DFT results

With r2SCAN, we obtain for bismuth orthosilicate (space group I-43d) a net magnetization of 0.00 μ_B/atom. Calculations on KMnVF6 (space group P312) (-2% (0001) biaxial strain) with r2SCAN yield a net magnetization of 0.78 μ_B/atom. Calculations on CrVO2(OH)2 (space group Pm) with r2SCAN+rVV10 yield a net magnetization of 0.00 μ_B/atom. Calculations on Sr2MgPaS5 (space group Cmc21) with r2SCAN yield a net magnetization of 0.00 μ_B/atom. Calculations on YBiHf2O8 (space group P2) with PBEsol yield a net magnetization of 0.00 μ_B/atom. With r2SCAN+U, we obtain for BaVO3 (space group P1) a net magnetization of 0.00 μ_B/atom. Calculations on In4C4PH12ClF12 (space group Cm) with r2SCAN yield a net magnetization of 0.00 μ_B/atom. Calculations on Sr2FeMoO6 (space group Fm-3m) with r2SCAN yield a net magnetization of 0.40 μ_B/atom. Measurements on Sr2FeMoO6 (tetragonal double perovskite, I4/m) find a saturation moment per atom of 0.34 μB (ceramic, SQUID magnetometry). With r2SCAN, we obtain for K3In3OsO8 (space group R-3m) a net magnetization of 0.00 μ_B/atom. With r2SCAN, we obtain for Heusler Ni2TiGa a net magnetization of 0.00 μ_B/atom. Calculations on HfAl2Si (space group I4/mmm) with r2SCAN yield a net magnetization of 0.00 μ_B/atom. With r2SCAN, we obtain for Rb3YPu2O9 (space group P3m1) a net magnetization of 0.13 μ_B/atom.